DFT results

At the PBE level, InGaN2 in P3m1 (-3% biaxial strain in the (0001) plane, other dimensions held) shows a computed band gap of 0.31 eV. Experiment gives In0.5Ga0.5N (alloy, wurtzite, P63mc) a band gap of 1.75 eV (film, 295 K, optical absorption).

According to r2SCAN+D4, CuAgI2 in #122 has an electron effective mass of 0.20 electron masses.

According to PBEsol, Al3Hf in #139 (at the lattice parameters of TiAl3) has a resistivity from phonons at 300 K (in the basal plane) of 8.137 μΩ cm, an electron-phonon coupling constant λ of 0.181 and an electrons' mean free path at 300 K of 18.84 nm.

At the r2SCAN+U level, CoRbF4 in #127 shows a density of 4.06 g/cm³.

According to PW91, low quartz (SiO2) has a computed smallest direct gap of 6.129 eV. When SiO2 (P42/mnm) is measured, the optical gap is 8.75 eV (single crystal, 290 K, optical absorption threshold).

According to HSE06, Ti2SeS3 in #164 has a computed band gap of 0.26 eV.

At the PBE level, MoW3 in #123 shows a volume of 15.9 Å³ per atom.

At the r2SCAN level, Mg2ScRuO6 in P1 shows an energy above competing phases of 17 meV/atom and a cohesive energy of 5.61 eV/atom.